In0.375Al0.0625Ga0.5625As/In0.8125Ga0.1875As0.125P0.875 interface, strained to InP (001) / HSE06 + spin-orbit coupling / electron barrier from the first layer into the second: 0.195 eV / hole barrier from the first layer into the second: 0.346 eV / theoretical first layer's gap: 0.719 eV / theoretical second layer's gap: 1.259 eV
indium sulfide In2S3 (space group R3m), ISPIN = 1 / r2SCAN+rVV10 / volume: 23.9 Å³ per atom; vs expt.: In2S3 (R-3c): volume = 21.83 Å³/atom (diffraction)
La2BiF11 (space group Ibam) / r2SCAN / hydrostatic bulk modulus: 62.9 GPa
TlPbBiS3 (space group P21/m) / r2SCAN+rVV10 / hole mass (along b): 0.22 m_e / hole mass (normal to the ab plane): 0.35 m_e / hole mass (along a): 0.91 m_e